First-principles data

With r²SCAN, we obtain for Na3Zn2PtO6 (space group C2/m) an E_above_hull of 0.0 meV/atom, an E_coh of 3.83 eV per atom, a DOS at the Fermi level of 0.42 per eV per atom, a γ_bare of 12.0 mJ/(mol K²), a density ρ of 6.27 g/cm3 and a formation energy with SOC of -1.436 eV per atom.
Calculations on Y2CoRhGa (space group Imm2) with r²SCAN yield an E_above_hull of 67 meV/atom, an E_coh of 4.85 eV per atom, a DOS at the Fermi level of 0.55 per eV per atom, a γ_bare of 6.50 mJ/(mol K²) and a density ρ of 7.05 g/cm3.
With r²SCAN, we obtain for GaZnIrSr (space group R3m) an E_above_hull of 41 meV/atom, an E_coh of 3.79 eV per atom, a DOS at the Fermi level of 0.44 per eV per atom, a γ_bare of 4.12 mJ/(mol K²), a density ρ of 7.72 g/cm3 and a formation energy with SOC of -0.473 eV per atom.
Calculations on CeCu3Cl8 (space group C2/m) with r2SCAN+rVV10 yield an E_above_hull of 84 meV/atom, an E_coh of 3.62 eV per atom, a DOS at the Fermi level of 0.82 per eV per atom, a γ_bare of 23.0 mJ/(mol K²) and a density ρ of 3.70 g/cm3.
Calculations on Sc13Mg2 (space group P-1) with r²SCAN yield an E_above_hull of 66 meV/atom, an E_coh of 3.66 eV per atom, a DOS at the Fermi level of 1.10 per eV per atom, a γ_bare of 39.0 mJ/(mol K²) and a density ρ of 2.84 g/cm3.
Calculations on BaCaPdZn (space group R3m) with r2SCAN+rVV10 yield an E_above_hull of 53 meV/atom, an E_coh of 3.07 eV per atom, a DOS at the Fermi level of 0.56 per eV per atom, a γ_bare of 5.32 mJ/(mol K²) and a density ρ of 4.48 g/cm3.
With r²SCAN, we obtain for La4RhAu3 (space group Pmm2) an E_above_hull of 4 meV/atom, an E_coh of 4.80 eV per atom, a DOS at the Fermi level of 0.70 per eV per atom, a γ_bare of 13.12 mJ/(mol K²), a density ρ of 9.68 g/cm3 and a formation energy with SOC of -0.895 eV per atom.
Calculations on RhTi₃P₂ (space group P4̄m2) with r²SCAN yield an E_above_hull of 73 meV/atom, an E_coh of 5.52 eV per atom, a DOS at the Fermi level of 0.74 per eV per atom, a γ_bare of 10.50 mJ/(mol K²) and a density ρ of 5.95 g/cm3.
Calculations on Nb₃Ta₂Ti₃ (space group Immm) with r²SCAN yield an E_above_hull of 79 meV/atom, an E_coh of 6.08 eV per atom, a DOS at the Fermi level of 1.40 per eV per atom, a γ_bare of 26.40 mJ/(mol K²), a density ρ of 9.14 g/cm3 and a formation energy with SOC of 0.073 eV per atom.
With r²SCAN, we obtain for MoCa₂N₃ (space group C2/c) an E_above_hull of 103 meV/atom, an E_coh of 5.09 eV per atom, a DOS at the Fermi level of 0.24 per eV per atom, a γ_bare of 3.36 mJ/(mol K²) and a density ρ of 4.16 g/cm3.
Calculations on Pt₅Ni (space group Cmmm) with r²SCAN yield an E_above_hull of 0.0 meV/atom, an E_coh of 5.58 eV per atom, a DOS at the Fermi level of 1.03 per eV per atom, a γ_bare of 14.58 mJ/(mol K²), a density ρ of 19.46 g/cm3 and a formation energy with SOC of -0.055 eV per atom.
Calculations on Zn₂RuSc (space group I4/mmm) with r²SCAN yield an E_above_hull of 0.0 meV/atom, an E_coh of 3.75 eV per atom, a DOS at the Fermi level of 0.34 per eV per atom, a γ_bare of 3.20 mJ/(mol K²) and a density ρ of 7.68 g/cm3.
Calculations on Ba2PtSi (space group Amm2) with r²SCAN yield an E_above_hull of 79 meV/atom, an E_coh of 4.36 eV per atom, a DOS at the Fermi level of 0.48 per eV per atom, a γ_bare of 4.52 mJ/(mol K²), a density ρ of 6.58 g/cm3 and a formation energy with SOC of -0.741 eV per atom.
Calculations on GaPtCa₂ (space group P2₁/m) with r²SCAN yield an E_above_hull of 49 meV/atom, an E_coh of 3.97 eV per atom, a DOS at the Fermi level of 0.60 per eV per atom, a γ_bare of 5.68 mJ/(mol K²), a density ρ of 5.75 g/cm3 and a formation energy with SOC of -0.776 eV per atom.
With r²SCAN, we obtain for RhY₇S₅ (space group Cmcm) an E_above_hull of 3 meV/atom, an E_coh of 5.67 eV per atom, a DOS at the Fermi level of 0.44 per eV per atom, a γ_bare of 13.5 mJ/(mol K²) and a density ρ of 5.03 g/cm3.
Calculations on YMgIn (space group P63/mmc) with r²SCAN yield an E_above_hull of 37 meV/atom, an E_coh of 3.23 eV per atom, a DOS at the Fermi level of 0.54 per eV per atom, a γ_bare of 3.84 mJ/(mol K²) and a density ρ of 5.02 g/cm3.
Calculations on Cu₂Ba (space group I4₁/amd) with r²SCAN yield an E_above_hull of 44 meV/atom, an E_coh of 3.26 eV per atom, a DOS at the Fermi level of 0.46 per eV per atom, a γ_bare of 3.24 mJ/(mol K²) and a density ρ of 6.00 g/cm3.
Calculations on SrMgIn2 (space group Cmcm) with r²SCAN yield an E_above_hull of 53 meV/atom, an E_coh of 2.49 eV per atom, a DOS at the Fermi level of 0.40 per eV per atom, a γ_bare of 3.76 mJ/(mol K²) and a density ρ of 5.02 g/cm3.
Calculations on PdRhSe4 (space group P2/m) with r2SCAN+rVV10 yield an E_above_hull of 18 meV/atom, an E_coh of 3.92 eV per atom, a DOS at the Fermi level of 0.27 per eV per atom, a γ_bare of 3.78 mJ/(mol K²) and a density ρ of 7.39 g/cm3.
Calculations on ZnPtTi (space group Cmcm) with r²SCAN yield an E_above_hull of 0.0 meV/atom, an E_coh of 4.73 eV per atom, a DOS at the Fermi level of 0.44 per eV per atom, a γ_bare of 3.12 mJ/(mol K²), a density ρ of 11.12 g/cm3 and a formation energy with SOC of -0.780 eV per atom.
With r²SCAN, we obtain for Pd₉CaBa₂ (space group R3̄m) an E_above_hull of 44 meV/atom, an E_coh of 4.08 eV per atom, a DOS at the Fermi level of 0.82 per eV per atom, a γ_bare of 23.0 mJ/(mol K²) and a density ρ of 8.92 g/cm3.
With r²SCAN, we obtain for Ni5Ge2 (space group Cccm) an E_above_hull of 45 meV/atom, an E_coh of 4.64 eV per atom, a DOS at the Fermi level of 0.65 per eV per atom, a γ_bare of 10.71 mJ/(mol K²) and a density ρ of 9.00 g/cm3.
Experiment gives PbPt (P63/mmc) a formation enthalpy of -69 kJ/mol (by direct synthesis calorimetry). Calculations on hexagonal PbPt with r²SCAN yield an E_above_hull of 0.0 meV/atom, an E_coh of 4.56 eV per atom, a DOS at the Fermi level of 0.47 per eV per atom, a γ_bare of 2.24 mJ/(mol K²), a density ρ of 14.97 g/cm3 and a formation energy with SOC of -0.225 eV per atom.
Calculations on DyCuGe (space group P63mc) with r²SCAN yield an E_above_hull of 0.0 meV/atom, a DOS at the Fermi level of 0.15 per eV per atom, a γ_bare of 1.08 mJ/(mol K²) and a density ρ of 8.84 g/cm3.